DFT results

At the DFT (r2SCAN) level, TiVC2 (P63/mmc) shows a mean Bader basin volume (Ti) of 7.6 Å³, a mean Bader basin volume (V) of 7.9 Å³ and a mean Bader basin volume (C) of 11.2 Å³. Experiment gives KNbO3 (Amm2) a volume of 12.94 Å³/atom (diffraction). According to DFT (r2SCAN), KNbO3 (Amm2) has a volume of 13.0 Å³ per atom. At the DFT (r2SCAN) level, YAg4Si2 (Cmmm) shows an electrons per atom (filled shells, Y 4d) of 2.2, a band centre from the Fermi level (filled shells, Y 4d) of -2.70 eV, an electrons per atom (filled shells, Ag 4d) of 9.8, a band centre from the Fermi level (filled shells, Ag 4d) of -5.27 eV, an electrons per atom (filled shells, Si 3p) of 3.2 and a band centre from the Fermi level (filled shells, Si 3p) of -3.64 eV. According to DFT (r2SCAN), HfAu3 (I4/mmm) has a unscreened plasma energy of free electrons of 5.64 eV, a least unscreened plasma energy over polarisations of 4.76 eV, a lowest plasmon of 12.06 eV, a plasmonic quality −ε1/ε2 at 633 nm of 0.23, a sunlight absorbed by an opaque piece of 40 % and a daylight through a 10 nm film of 36 %. At the HSE06+D3(BJ) level, CTe2 (P42/mnm) shows a calculated smallest direct gap of 1.875 eV. At the hybrid DFT (HSE06) level, ullmannite-type BiIrSe shows a calculated band gap of 1.21 eV. At the DFT (r2SCAN) level, ZrMnNiAl5 (I4mm) shows a Curie temperature of 555 K, a mean field temperature of 717 K, a Curie Weiss temperature of 717 K and a magnon bandwidth of 151 meV. According to PET-OMat-S (machine-learned potential), TaW2MoP4 (P-6m2) has an energy of formation of -0.60 eV per atom. At the PBEsol+DMFT level, CrPt4Au3 (I4/mmm) (constrained to the CrPt4Cu3 lattice) shows a largest lasting moment of a d shell in the paramagnet of 2.891 μB and a largest instantaneous moment of a d shell of 3.258 μB. At the r²SCAN+rVV10 level, La5RuBi2 (Pnma) shows a states at Fermi level with spin-orbit coupling of 0.88 per eV per atom. At the DFT (r2SCAN) level, CuAu-ordered GaAlAs2 (P-4m2) shows a bulk modulus of 74 GPa. According to hybrid DFT (HSE06), Li substituting for Al complexed with O substituting for N in wurtzite AlN (P63mc) (remark: another spin is within 0.1 eV) has a net spin moment (charge +1) of 2 μB. At the DFT (r2SCAN) level, the 99Ru Mössbauer resonance in skutterudite CeRu4Sb12 shows an isomer shift against Ru metal (Ru) of -0.51 mm/s, a quadrupole coupling (Ru) of 0.44 mm/s, a field gradient Vzz (Ru) of 5.72 ×10²¹ V/m² and a field gradient's asymmetry (Ru) of 0.00. At the r²SCAN+rVV10 level, Na2PuCdSb2 (Pmc21) shows a plasma frequency of 0.97 eV, a rms Fermi velocity of 1.72 ×10⁵ m/s, a resistivity times mean free path of 116 ×10⁻¹⁶ Ω m², a lowest plasma frequency of 0.83 eV, a highest plasma frequency of 1.04 eV and a resistivity times mean free path along best axis of 85.0 ×10⁻¹⁶ Ω m². According to DFT (r2SCAN), LiMgPdSn-type MnFeCoGe has a states at the Fermi level per eV per atom of its element (Mn 3d) of 0.36, a states at the Fermi level per eV per atom of its element (Fe 3d) of 0.94, a states at the Fermi level per eV per atom of its element (Co 3d) of 0.41, a states at the Fermi level per eV per atom of its element (Ge 4s) of 0.008 and a states at the Fermi level per eV per atom of its element (Ge 4p) of 0.12. At the r²SCAN+rVV10 level, Zn2InPSe2 (Imm2) shows a net moment of 0.00 μB per atom. At the r²SCAN+rVV10 with HSE06 band edges level, a missing W atom in WMoSe4 (P-6m2) (defect formation energy minimized over growth conditions) (remark: further charges may be stable) shows a formation energy with Fermi level at valence band top (charge +2) of 3.94 eV, a formation energy with Fermi level at valence band top (charge +1) of 3.37 eV, a formation energy with Fermi level at valence band top (charge 0) of 3.42 eV, a formation energy with Fermi level at valence band top (charge -1) of 4.01 eV and a formation energy with Fermi level at valence band top (charge -2) of 5.04 eV. At the CHGNet 0.3.0 (machine-learned potential) level, Na2Fe2OTe2 (I4/mmm) shows a lowest optical phonon at the zone centre (negative if imaginary) of 65.67 cm⁻¹. According to r²SCAN+U, Na4FeO3 (Cc) has an electrons per atom (filled shells, Fe 3d) of 6.1, a band centre from the valence band top (filled shells, Fe 3d) of -3.32 eV, an electrons per atom (filled shells, O 2p) of 5.3 and a band centre from the valence band top (filled shells, O 2p) of -2.07 eV. At the DFT (r2SCAN) level, Sc4Ru3Al (R-3m) shows a mean interband ε2 from 800 to 2500 nm of 45. At the DFT (r2SCAN) level, Sc2Ni3Pt3 (Pmmm) shows an electrons per atom (filled shells, Sc 3d) of 2.0, a band centre from the Fermi level (filled shells, Sc 3d) of -2.91 eV, an electrons per atom (filled shells, Ni 3d) of 8.8, a band centre from the Fermi level (filled shells, Ni 3d) of -1.67 eV, an electrons per atom (filled shells, Pt 5d) of 9.0 and a band centre from the Fermi level (filled shells, Pt 5d) of -3.70 eV. According to r²SCAN+rVV10, Cs3PaSe8 (I-42m) has a gap slope with pressure of -1.8 meV/GPa, a calculated gap slope with log volume of 0.03 eV, a calculated least direct gap slope with log volume of -0.09 eV and a hydrostatic bulk modulus of 18.6 GPa. According to HISS, PuSn2 (Cmmm) has a net moment of 0.00 μB per atom. At the DFT (r2SCAN) level, Pd4AlSi (Pnma) shows a shear modulus of 46 GPa and a Young's modulus of 126 GPa.